First-principles data

We ran r2SCAN meta-GGA on ZrTa5Ru6 [P2/m] and found that its energy above hull (E<sub>hull</sub>) is 58 meV per atom, its cohesive energy per atom is 7.36 eV/atom, its DOS at E<sub>F</sub> is 0.62 per eV per atom, its unrenormalized Sommerfeld coefficient γ<sub>0</sub> is 17.6 mJ/(mol K²), its volumetric mass density is 13.9 g/cc and its DFT+SOC formation energy is -0.427 eV/atom. When Zn<sub>2</sub>Fe(PO<sub>4</sub>)<sub>2</sub> [P-1] is calculated with r2SCAN+U, the C<sub>V</sub>,m at 50 K is 40 J/(mol K), the C<sub>V</sub>,m at 100 K is 99 J/(mol K), the C<sub>V</sub>,m at 200 K is 176 J/(mol K), the C<sub>V</sub>,m at 298 K is 221 J/(mol K), the C<sub>V</sub>,m at 600 K is 283 J/(mol K) and the C<sub>V</sub>,m at 1000 K is 308 J/(mol K). When Ca<sub>3</sub>Te<sub>2</sub>Se [Immm] is calculated with r2SCAN+rVV10, the C<sub>V</sub>,m at 50 K is 57.6 J/(mol K), the C<sub>V</sub>,m at 100 K is 109.2 J/(mol K), the C<sub>V</sub>,m at 200 K is 137.4 J/(mol K), the C<sub>V</sub>,m at 298 K is 144.0 J/(mol K), the C<sub>V</sub>,m at 600 K is 148.2 J/(mol K) and the C<sub>V</sub>,m at 1000 K is 149.4 J/(mol K). We ran PBEsol+DMFT on Zr<sub>4</sub>HfTaMo<sub>2</sub>C<sub>8</sub> [C2/m] (biaxial ε<sub>∥</sub> = -1%, (001) plane) and found that its electronic specific-heat coefficient γ is 13.09 mJ/(mol K²). We ran r2SCAN+rVV10 on EuGdSe<sub>2</sub> [R-3m] and found that its energy above hull (E<sub>hull</sub>) is 1 meV per atom, its cohesive energy per atom is 5.23 eV/atom, its DOS at E<sub>F</sub> is 0.42 per eV per atom, its unrenormalized Sommerfeld coefficient γ<sub>0</sub> is 3.92 mJ/(mol K²) and its volumetric mass density is 7.51 g/cc. We ran PBEsol+DMFT on LuCo [P21/m] and found that its electronic specific-heat coefficient γ is 5.552 mJ/(mol K²). We ran r2SCAN meta-GGA on ScCuGa<sub>2</sub> [Cmcm] and found that its energy above hull (E<sub>hull</sub>) is 44 meV per atom, its cohesive energy per atom is 3.87 eV/atom, its DOS at E<sub>F</sub> is 0.43 per eV per atom, its unrenormalized Sommerfeld coefficient γ<sub>0</sub> is 4.08 mJ/(mol K²) and its volumetric mass density is 6.27 g/cc. We ran r2SCAN meta-GGA on SrIrZn<sub>2</sub> [R3m] and found that its energy above hull (E<sub>hull</sub>) is 30 meV per atom, its cohesive energy per atom is 3.31 eV/atom, its DOS at E<sub>F</sub> is 0.46 per eV per atom, its unrenormalized Sommerfeld coefficient γ<sub>0</sub> is 4.32 mJ/(mol K²), its volumetric mass density is 7.72 g/cc and its DFT+SOC formation energy is -0.332 eV/atom. We ran r2SCAN meta-GGA on BaMgInAl<sub>2</sub> [Imm2] and found that its energy above hull (E<sub>hull</sub>) is 31 meV per atom, its cohesive energy per atom is 2.99 eV/atom, its DOS at E<sub>F</sub> is 0.35 per eV per atom, its unrenormalized Sommerfeld coefficient γ<sub>0</sub> is 4.10 mJ/(mol K²) and its volumetric mass density is 4.14 g/cc. When Sr<sub>2</sub>NiPtO<sub>6</sub> [Cm] is calculated with r2SCAN+U, the energy above hull (E<sub>hull</sub>) is 42 meV per atom, the DOS at E<sub>F</sub> is 0.51 per eV per atom, the unrenormalized Sommerfeld coefficient γ<sub>0</sub> is 12.1 mJ/(mol K²), the volumetric mass density is 7.13 g/cc and the DFT+SOC formation energy is -1.821 eV/atom. When Cu<sub>3</sub>Sn alloyed with Ga at 2 of 10 Sn positions is calculated with r2SCAN meta-GGA, the excess volume relative to the pure elements is -9.25 %, the ΔH<sub>f</sub> is -0.0199 eV/atom and the energy above competing phases is 0.020 eV/atom. When ordered Mg<sub>0.2</sub>Cd<sub>0.8</sub>S [R3m] is calculated with r2SCAN+rVV10, the C<sub>V</sub>,m at 50 K is 15.8 J/(mol K), the C<sub>V</sub>,m at 100 K is 28.2 J/(mol K), the C<sub>V</sub>,m at 200 K is 41.4 J/(mol K), the C<sub>V</sub>,m at 298 K is 45.6 J/(mol K), the C<sub>V</sub>,m at 600 K is 48.8 J/(mol K) and the C<sub>V</sub>,m at 1000 K is 49.4 J/(mol K). Experimentally, NbS2 (P63/mmc) has a Sommerfeld coefficient of 18.39 mJ/(mol K²) (below 10 K, from the heat capacity, on a polycrystal). When NbS2 [C2/m] is calculated with PBEsol+DMFT, the electronic specific-heat coefficient γ is 5.490 mJ/(mol K²). We ran r2SCAN meta-GGA on non-crystalline Co<sub>0.85</sub>Nb<sub>0.1</sub>Zr<sub>0.05</sub> (remark: a learned potential made the glass; some cells are partly ordered) and found that its phonon entropy at room temperature is 3.70 k_B per atom and its ZPE is 34.7 meV per atom. We ran r2SCAN meta-GGA on Ca<sub>5</sub>Pd<sub>6</sub>Ag [Immm] and found that its energy above hull (E<sub>hull</sub>) is 87 meV per atom, its cohesive energy per atom is 3.73 eV/atom, its DOS at E<sub>F</sub> is 0.39 per eV per atom, its unrenormalized Sommerfeld coefficient γ<sub>0</sub> is 11.0 mJ/(mol K²) and its volumetric mass density is 6.47 g/cc. We ran r2SCAN meta-GGA on Y<sub>4</sub>Mg<sub>5</sub>Co<sub>2</sub> [P2/m] and found that its energy above hull (E<sub>hull</sub>) is 66 meV per atom, its cohesive energy per atom is 3.19 eV/atom, its DOS at E<sub>F</sub> is 0.70 per eV per atom, its unrenormalized Sommerfeld coefficient γ<sub>0</sub> is 18.0 mJ/(mol K²) and its volumetric mass density is 3.64 g/cc. Experimentally, CaVO3 (Pnma) has a Sommerfeld coefficient of 9.25 mJ/(mol K²) (below 20 K, by heat-pulse calorimetry, on a polycrystal). When cubic CaVO<sub>3</sub> is calculated with PBEsol+DMFT, the electronic specific-heat coefficient γ is 6.975 mJ/(mol K²). We ran PET-OMat, harmonic, on a structure that the potential relaxed and DFT didn't on Ti<sub>2</sub>NbAl<sub>2</sub> [P2<sub>1</sub>/m] and found that its upper-to-lower edge frequency ratio of the lowest phonon band gap (machine-learning potential, 1 if no gap) is 1, its zero-point energy from a machine-learned potential is 40.6 meV per atom and its vibrational entropy at 298 K from a machine-learning potential is 134.0 J/(mol K). When Mg<sub>3</sub>Rh<sub>4</sub>Si [R-3m] is calculated with r2SCAN meta-GGA, the energy above hull (E<sub>hull</sub>) is 0.0 meV per atom, the cohesive energy per atom is 4.65 eV/atom, the DOS at E<sub>F</sub> is 0.29 per eV per atom, the unrenormalized Sommerfeld coefficient γ<sub>0</sub> is 5.52 mJ/(mol K²) and the volumetric mass density is 7.66 g/cc. We ran PBEsol+DMFT on RuAl<sub>2</sub> [I4/mmm] and found that its electronic specific-heat coefficient γ is 0.669 mJ/(mol K²). We ran r2SCAN+U on FeIrO5 [P-1] and found that its energy above hull (E<sub>hull</sub>) is 175 meV per atom, its DOS at E<sub>F</sub> is 0.34 per eV per atom, its unrenormalized Sommerfeld coefficient γ<sub>0</sub> is 5.67 mJ/(mol K²), its volumetric mass density is 6.86 g/cc and its DFT+SOC formation energy is -0.908 eV/atom. We ran r2SCAN meta-GGA on MnNi<sub>5</sub> [P-62m] and found that its energy above hull (E<sub>hull</sub>) is 61 meV per atom, its cohesive energy per atom is 4.49 eV/atom, its DOS at E<sub>F</sub> is 0.93 per eV per atom, its unrenormalized Sommerfeld coefficient γ<sub>0</sub> is 13.20 mJ/(mol K²) and its volumetric mass density is 8.78 g/cc. We ran PET-OMAD-S (machine-learned potential) on InAl<sub>2</sub>SbAs<sub>2</sub> [P3m1] and found that its S_298.15 is 203.16 J/(mol K). When ZrFe<sub>3</sub>Co<sub>3</sub>Ga<sub>6</sub> [P-1] is calculated with r2SCAN meta-GGA, the energy above hull (E<sub>hull</sub>) is 36 meV per atom, the cohesive energy per atom is 4.20 eV/atom, the DOS at E<sub>F</sub> is 0.54 per eV per atom, the unrenormalized Sommerfeld coefficient γ<sub>0</sub> is 16.5 mJ/(mol K²) and the volumetric mass density is 8.01 g/cc.